Simulation summary

1. B2 ScCu (space group Pm$\bar{3}$m, cubic): GGA-PBEsol volume 16.6 Å³/atom; vs measured: volume = 17.26 Å³/atom (diffraction)
2. orthorhombic Cs$_{3}$CrSe$_{4}$ (space group Aem2, orthorhombic): r²SCAN+rVV10 mean Bader charge (Cs) 0.78 e, mean Bader charge (Cr) 1.21 e, mean Bader charge (Se) -0.89 e
3. tetragonal In$_{2}$WO$_{6}$ (space group P4$_{2}$/mnm, tetragonal): r²SCAN (remark: without LO-TO splitting) top optical phonon 844 cm-1
4. ScNi–Ge(111) interface: r²SCAN interface energy -0.66 J/m²
5. vacancy-ordered double perovskite cesium hexaiodotellurate: AM05 energy of formation -1.11 eV/atom
6. orthorhombic ordered Mg$_{0.5}$Zn$_{0.5}$O (space group Pna2$_{1}$, orthorhombic), at 600 K: r²SCAN median free path (heat carriers) 64 nm, median speed (heat carriers) 3.2 km/s, median lifetime (heat carriers) 16 ps
7. monoclinic Sr$_{3}$PdAu$_{3}$ (space group C2/m, monoclinic): r²SCAN states at the Fermi level 0.37 per eV per atom
8. rhombohedral La$_{2}$Pd$_{6}$B (space group R$\bar{3}$m, rhombohedral): r²SCAN mean Bader basin volume (La) 18.7 Å³, mean Bader basin volume (Pd) 18.7 Å³, mean Bader basin volume (B) 7.8 Å³
9. tetragonal SrYMgIn (space group P4mm, tetragonal): r²SCAN plasma frequency 3.31 eV, rms Fermi velocity 5.08 ×10⁵ m/s, resistivity times mean free path 23.7 ×10⁻¹⁶ Ω m², lowest plasma frequency 1.96 eV, highest plasma frequency 3.81 eV, resistivity times mean free path along best axis 18.1 ×10⁻¹⁶ Ω m²
10. hexagonal ZrFe$_{6}$Sn$_{6}$ (space group P6/mmm, hexagonal): r²SCAN interband ε2 (3 eV) 20, interband ε2 (5 eV) 10
11. Mg3IrGa3 (space group C2/m): r²SCAN width of hyperbolic range 0.00 eV, mean interband ε2 from 800 to 2500 nm 44
12. orthorhombic Ca$_{2}$VO$_{4}$ (space group Pbam, orthorhombic): r²SCAN+U calculated least direct gap slope with log volume 0.33 eV, log moment slope with log volume 0.20, hydrostatic bulk modulus 144 GPa
13. C20H11NO2 (space group C2/c): r²SCAN r2SCAN gap without the coupling 2.06 eV
14. Zr2NiGa3 (space group Cm): r²SCAN resistivity at 300 K of a square wire 8 nm wide in r2SCAN 56.4 μΩ cm
15. tetragonal dititanium carbide (space group I4$_{1}$/amd, tetragonal), point defect Zn$_{\mathrm{Ti}}$, 1 in 16: r²SCAN (remark: doubtful: it includes the strain energy of another functional's geometry) substitution energy 2.43 eV
16. orthorhombic magnesium thioaluminate (space group Pnma, orthorhombic), point defect N$_{\mathrm{S}}$, site 4c at 0.42 0.25 0.29: r²SCAN with HSE06 band edges (remark: further charges may be stable) unpaired electrons (charge 0) 1, unpaired electrons (charge -1) 0.00